Computed values

monoclinic Na3GeSe3 [P21/c] by r²SCAN+rVV10 => energy separation between the two highest valence bands 0.10 eV
aluminum nitride, diffusion of the Zr_{Al}-V_{Al} complex, q = -2 by RPA+ on r²SCAN's orbitals (remark: this method missed its lab check) => activation energy for 3D migration 3.06 eV
N40O20Si40 glass, Cu_{i} by HSE06 (remark: this method failed its lab check in oxides; a learned potential made the glass) => CTL standard deviation across sites, (+2/+1), relative to E_VBM 0.27 eV, CTL standard deviation across sites, (+1/0), relative to E_VBM 0.40 eV, CTL standard deviation across sites, (0/-1), relative to E_VBM 0.69 eV, CTL standard deviation across sites, (+1/-1), relative to E_VBM 0.51 eV
tetragonal SrLa2Zn [P4/mmm] by r2SCAN => position of the reflectivity dip 540 nm, reflectivity at the bottom of the spectral dip 55 %
tetragonal BaMn2P2 (101) surface [I4/mmm], terminated by P over Mn by r2SCAN => sphere-integrated magnetic moment of the topmost manganese atoms 3.84 Bohr magnetons
hexagonal GeNb4Se8 [P63/mmc] by r2SCAN => Ge 4s orbital occupancy per atom 1.9, EF-referenced center of mass of the occupied Ge 4s partial DOS -7.02 eV, Ge 4p orbital occupancy per atom 1.9, Nb 4d orbital occupancy per atom 4.1, EF-referenced center of mass of the occupied Nb 4d partial DOS -2.58 eV, Se 4p orbital occupancy per atom 4.3
monoclinic Hf2RhGa3 [Cm] by r2SCAN => density of states at the Fermi level with spin-orbit coupling 0.46 per eV per atom
LaMgGa3 [I-4m2] by r2SCAN => volume-specific absorption cross-section σ_abs/V of a small sphere in H₂O (400–700 nm) 11 μm²/μm³, volume-specific absorption cross-section σ_abs/V of a small sphere in H₂O (700–1350 nm) 4.7 μm²/μm³
Mg2LaNi [Cmcm] by PBEsol => N(E) within ~0.2 eV of EF 0.609 states/eV per atom
Hf2Si [P-62m] by r2SCAN => density of electronic states at εF 0.34 per eV per atom
wurtzite-stannite Cu2ZnGeS4 [Pmn21] by HSE06 + SOC => intrinsic σ/τ at 900 K 7.1e-05 ×10¹⁸ per Ω m s
orthorhombic Ca2Bi2O7 [Imma], p-type carriers by r²SCAN + SOC (remark: The undoped crystal's own electrons and holes change the coefficient by 10 μV/K or more up to 10¹⁹ per cm³ at 900 K, and the second set's often at heavier doping and lower temperature too. Those values, of which some even have their sign reversed, hang on the gap, and on giving electrons and holes the same relaxation time. r2SCAN usually makes a gap too narrow. HSE06 gives these bands a gap of 1.93 eV) => absolute Seebeck coefficient S(T = 600 K) at doping level N = 1e+18 cm⁻³ 807 uV/K, absolute Seebeck coefficient S(T = 600 K) at doping level N = 1e+19 cm⁻³ 610 uV/K, absolute Seebeck coefficient S(T = 600 K) at doping level N = 1e+20 cm⁻³ 412 uV/K, absolute Seebeck coefficient S(T = 600 K) at doping level N = 1e+21 cm⁻³ 215 uV/K
tetragonal LiGeBO4 [I-4], Ge_{Li}, in the growth that favours it most by r²SCAN with HSE06 band edges (remark: further charges may be stable) => defect formation energy E^f for a mid-gap Fermi level 2.35 eV
Pd(110)/CrN(100) by r²SCAN+rVV10 with HSE06 band edges (remark: this method failed a lab check: a barrier's change between two metals on one substrate) => ΦBn 0.44 eV, ΦBp 1.18 eV
TiPtGe(110) grown on RbErO2(10-14) by r²SCAN+rVV10 with HSE06 band edges (remark: 4f levels left out) => valence band offset ΔEv (positive if lower in the substrate) 3.21 eV, conduction band offset ΔEc (positive if lower in the substrate) -0.38 eV
tetragonal YScPtAu [P4mm] by r2SCAN => Y 4d orbital occupancy per atom 2.1, EF-referenced center of mass of the occupied Y 4d partial DOS -2.76 eV, Sc 3d orbital occupancy per atom 1.8, EF-referenced center of mass of the occupied Sc 3d partial DOS -2.71 eV, Pt 5d orbital occupancy per atom 9.0, EF-referenced center of mass of the occupied Pt 5d partial DOS -3.57 eV
RbAu(110)/BaSe3(100) interface by r²SCAN+rVV10 => work of separation per unit area 1.03 J/m2, shortest film–substrate distance 2.44 angstrom, interface dipole barrier -2.72 eV
tetragonal calcium hydride iodide [P4/nmm] by r²SCAN+rVV10 => square root of the per-axis mean-square displacement (MSD) of Ca at 298 K 0.112 angstrom, square root of the per-axis mean-square displacement (MSD) of H at 298 K 0.159 angstrom, square root of the per-axis mean-square displacement (MSD) of I at 298 K 0.118 angstrom
DyH2(111)/CaHCl(001) interface by r²SCAN+rVV10 (remark: this method failed a lab check: work of separation) => work of separation per unit area 0.263 J/m2
orthorhombic Ca2UN3 [Immm] by r2SCAN => U–N nearest-neighbor distance 2.27 angstrom, Ca–N nearest-neighbor distance 2.43 angstrom
monoclinic FrRb2HgF6 [P21/c] by r2SCAN => EFG Vzz (Fr) -17.6 ×10²¹ V/m², francium electric field gradient (EFG) asymmetry parameter 0.70, EFG Vzz (Rb) 5.08 ×10²¹ V/m², rubidium electric field gradient (EFG) asymmetry parameter 0.53, modulus of the rubidium nuclear quadrupole coupling e²Qq/h 16.4 MHz, highest nuclear quadrupole resonance frequency of rubidium 8.58 MHz
rhombohedral MgMoF6 [R-3] by r²SCAN+U (remark: without LO-TO splitting) => maximum zone-center phonon frequency (no LO-TO splitting) 647 cm^-1
AlB2-type zirconium diboride by vdW-DF2 => second-order elastic constant C33 373 GPa, second-order elastic constant C44 217 GPa, second-order elastic constant C66 222 GPa; vs lab value: C33 = 436 GPa (single crystal, 300 K, rectangular parallelepiped resonance), C44 = 248 GPa (hexagonal), C66 = 255.4 GPa (single crystal, 300 K, rectangular parallelepiped resonance)
trigonal Si9C7 [P3m1] by r²SCAN+rVV10 (remark: doubtful: the cell's symmetry or starting geometry may have kept it from a lower structure) => N(E) within ~0.4 eV of EF 0.182 states/eV per atom
monoclinic V3Si2O8 [P21/c] by r²SCAN+U+rVV10 => formation energy -2.71 eV atom⁻¹
tetragonal ordered Ga0.5Al0.5P [P-4m2], V_{Ga} by r²SCAN with HSE06 band edges (remark: further charges may be stable) => ε(+/3+) − Ev 0.54 eV, Ec − ε(+/3+) 1.74 eV, ε(-/+) − Ev 0.99 eV, Ec − ε(-/+) 1.29 eV, ε(2-/-) − Ev 1.23 eV, Ec − ε(2-/-) 1.06 eV
triclinic C6H10N8O5 [P-1] by r²SCAN+rVV10 => H–O nearest-neighbor distance 0.98 angstrom, H–N nearest-neighbor distance 1.01 angstrom, C–O nearest-neighbor distance 1.24 angstrom, C–N nearest-neighbor distance 1.30 angstrom
Ca3MnNiO6 [R-3c], neutral Mn vacancy, 44-atom cell by PBEsol (remark: not the ground state; doubtful: the moment doesn't fit the electron count, so bands are partly filled on this k-mesh) => net magnetic moment of the simulation cell (spin only) 17.2 Bohr magnetons, max. atomic spin moment ms 2.302 Bohr magnetons
hexagonal Ti4AuInC2 [P-6m2] by PBEsol => frequency of the lowest Γ-point optical mode (negative values denote imaginary frequencies) 50.58 cm^-1, basal-plane resistivity due to electron-phonon scattering at 300 K 38.46 μΩ cm, ρc (phonon-limited, 300 K) 145.4 μΩ cm, electron-phonon mass enhancement parameter λ 0.878, 300 K electron mean free path 4.527 nm
monoclinic RbTl2F8 [C2/m] by r2SCAN => EFG Vzz (Rb) 2.05 ×10²¹ V/m², rubidium electric field gradient (EFG) asymmetry parameter 0.34, modulus of the rubidium nuclear quadrupole coupling e²Qq/h 6.62 MHz, highest nuclear quadrupole resonance frequency of rubidium 3.37 MHz, EFG Vzz (Tl) -17.5 ×10²¹ V/m², thallium electric field gradient (EFG) asymmetry parameter 0.76
tetragonal BaCa4Cd [P4/mmm], -1.5% biaxial strain in the (001) plane by LDA => theoretical Eg 0.00 eV
monoclinic gallium selenide [C2/m], I_{Se}, site 4i at 0.04 0 0.33 by r²SCAN+rVV10 with HSE06 band edges (remark: further charges may be stable) => ε(-/+) − Ev 1.83 eV, Ec − ε(-/+) 0.32 eV